K<sub>2</sub>O<sub>2</sub> (potassium peroxide) (space group Cmce, orthorhombic) by r2SCAN => E<sub>f</sub> -1.2 eV/atom; vs experimental value: formation enthalpy = -494.1 kJ/mol (298.15 K)
TaNbCo<sub>3</sub>Ru (space group P2/m, monoclinic), (1,1) superlattice by mBEEF (remark: doubtful) => magnetic moment 0.8 Bohr magnetons per atom
La<sub>4</sub>FeAg (space group C2/c, monoclinic) by r2SCAN => site-projected magnetic moment of Fe 2.38 μ_B
MgO (space group Fm-3m), +4.5% shear strain between [001] and [110] by LDA (remark: without LO-TO splitting) => top zone-centre optical mode 418 cm⁻¹; vs experimental value: unstrained MgO (rocksalt, Fm-3m): highest zone-centre phonon = 401 cm⁻¹ (powder, IR absorption)
Ca<sub>2</sub>Ni<sub>5</sub>Ga<sub>4</sub> (space group Fmmm, orthorhombic) by r2SCAN => principal EFG component V<sub>zz</sub> at the Ca site 1.75 ×10²¹ V/m², electric field gradient asymmetry η at the calcium nucleus 0.94, unsigned quadrupole coupling constant (QCC) of Ca 1.72 MHz, highest-frequency Ca NQR line 0.334 MHz, principal EFG component V<sub>zz</sub> at the Ga site -9.08 ×10²¹ V/m², electric field gradient asymmetry η at the gallium nucleus 0.48
MgIn<sub>2</sub>Se<sub>4</sub> (magnesium indium selenide) (space group Fd-3m, cubic) by HSE06 => ρ 5.209 g/cm^3, ⟨d<sub>NN</sub>⟩ 2.643 angstrom, length of lattice vector a 11.33 angstrom, average In-site bond length (6 nearest neighbors) 2.749 angstrom
RbFeI<sub>3</sub> (space group P6<sub>3</sub>/mmc, hexagonal), ++−− spin pattern by MS1 => largest local spin magnetic moment μ<sub>spin</sub> 3.456 μ_B, energy relative to the FM-initialized state -20.29 meV per Fe atom
Eu<sub>2</sub>O<sub>2</sub>Br (space group C2/m, monoclinic) by r2SCAN => principal EFG component V<sub>zz</sub> at the Br site 2.01 ×10²¹ V/m², electric field gradient asymmetry η at the bromine nucleus 0.36, unsigned quadrupole coupling constant (QCC) of Br 15.0 MHz, highest-frequency Br NQR line 7.67 MHz
Sr<sub>3</sub>SeS<sub>2</sub> (space group P-3m1, trigonal) by r2SCAN+rVV10 => m<sub>e</sub>* 0.41 m₀
ZnWO<sub>4</sub> (zinc tungstate) (space group P2/c, monoclinic), substitutional antimony impurity at the zinc site (SbZn), 1-in-4 replacement by GAM => net spin magnetisation per cell 1 μ_B, largest local spin magnetic moment μ<sub>spin</sub> 0.291 μ_B
Ca3IrAg (space group Fmmm) by r2SCAN => reflectivity at 450 nm 46 %, reflectivity at 550 nm 52 %, reflectivity at 633 nm 56 %, reflectivity at 650 nm 57 %
Ca<sub>2</sub>NiIO<sub>6</sub> (space group P2<sub>1</sub>/c, monoclinic) by r2SCAN+U => DOS at the Fermi level (SOC included) 0.08 per eV per atom
Y<sub>4</sub>Mg<sub>5</sub>Ag (space group C2/m, monoclinic) by r2SCAN => absorptive part of the interband relative permittivity at 3 eV 9.7, absorptive part of the interband relative permittivity at 5 eV 5.9
SrSc<sub>3</sub>As<sub>3</sub> (space group R-3c, rhombohedral) by r2SCAN => ρ 4.65 g/cm^3, energy above the convex hull of competing phases 86 meV per atom, cohesive energy 4.54 eV/atom, total density of states (TDOS) at E<sub>F</sub> 0.46 per eV per atom
Hf<sub>4</sub>CoSi (space group P4/mcc, tetragonal) by r2SCAN => volume per atom 18 Å3/atom
Al<sub>4</sub>GeO<sub>8</sub> (space group C2/m, monoclinic), temperature: 300 by Boltzmann equation in PET-MAD, on a structure that the potential relaxed and DFT didn't => Tr(κ<sub>L</sub>)/3 at room temperature (BTE, ML interatomic potential) 26.42 W/mK, MLIP-BTE lattice thermal conductivity κ<sub>L</sub> in the best-conducting direction at room temperature 41.11 W/mK, lowest principal lattice thermal conductivity (LTC) at room temperature from a phonon BTE calculation with a machine learning potential (MLP) 15.60 W/mK, max/min LTC anisotropy at room temperature (MLIP-BTE) 2.64, mean phonon thermal conductivity κ<sub>ph</sub> at room temperature for isotopically pure material (Boltzmann transport, machine-learned force field) 26.81 W/mK, avg. phonon linewidth/frequency (300 K, BTE, ML potential) 0.87 %